First-principles data

InRu4Ti3 (R-3m) | DFT-r2SCAN | absorption of a small sphere in water (400 to 700 nm) 6.8 μm²/μm³ | absorption of a small sphere in water (700 to 1350 nm) 2.2 μm²/μm³
CaGeO6Se (P-31c), for T = 300 K | DFT-r2SCAN | lattice thermal conductivity 13 W/(m K) | isotopically pure lattice thermal conductivity 13 W/(m K) | lattice thermal conductivity in 100 nm grains 8.5 W/(m K) | lattice thermal diffusivity 5.3 mm²/s | isochoric heat capacity 2.50 MJ/(m³ K) | heat capacity weighted anharmonic linewidth percent of frequency 0.96
ZrNBr on SiH | r2SCAN+rVV10 with HSE06 band edges | electron barrier from the lower sheet into the upper -1.77 eV
rock salt calcium oxide (Fm-3m) | TPSSh | calculated smallest direct gap 5.097 eV [expt.: smallest direct gap = 6.88 eV (NaCl structure, 2 K, at X)]
Cd2SSeSn2Te2 (Pm) | r2SCAN+rVV10 | volume 27.3 Å³/atom
Al2GeN4Zn (I-42m), In dopant on a Zn site (In_{Zn}) | DFT-HSE06 | transition level above valence band (+1/0) 4.18 eV | transition level below conduction band (+1/0) 0.05 eV
ordered Cs0.375Na0.625Te (Cm) | vdW-DF-cx (remark: doubtful: it includes the strain energy of another functional's geometry) | energy of mixing from NaTe and CsTe in the Pbam structure 50.46 meV/atom
Bi2Th (P4/nmm) | r2SCAN+rVV10 | mean Bader charge (Th) 1.68 e | mean Bader charge (Bi) -0.84 e
BaPbO3 (barium metaplumbate) (Imma) | DFT-r2SCAN | electron mass (along a) 0.45 m_e | electron mass (along c) 0.50 m_e | electron mass (along b) 0.66 m_e
C2NbW (Pmc21), superlattice with 4/4 periodicity | DFT-PBEsol | volume 10.8 Å³/atom
MgPd(110) [Pm-3m] deposited on KPrO2(10-14) [R-3m] | r2SCAN+rVV10 | shortest distance across 2.01 Å | interface dipole 2.22 eV
ordered AuTe0.5Se0.5 (Cm) | r2SCAN+rVV10 | plasma frequency 2.30 eV | rms Fermi velocity 5.66 ×10⁵ m/s | resistivity times mean free path 55.8 ×10⁻¹⁶ Ω m² | lowest plasma frequency 1.29 eV | highest plasma frequency 2.72 eV | resistivity times mean free path along best axis 41.7 ×10⁻¹⁶ Ω m²
monoclinic Y2O3 (C2/m) | SevenNet-0 (machine-learned potential) | volume 14.1 Å³/atom [expt.: Y2O3 (Ia-3): volume = 14.87 Å³/atom (diffraction)]
NbW3 (P4/mmm) | DFT-r2SCAN | formation energy -0.05 eV/atom
C13H12ClNO2 (P-1) | r2SCAN+rVV10 | mean Bader charge (C) 0.25 e | mean Bader charge (H) 0.05 e | mean Bader charge (O) -1.18 e | mean Bader charge (N) -1.30 e | mean Bader charge (Cl) -0.24 e
BaLa2Ti3O10 (Cmcm) | DFT-HSE06 | electronic permittivity 4.57 | refractive index 2.14 | birefringence 0.077 | reflectance below the gap 0.131 | electronic polarisability 27.6 Å³ per formula unit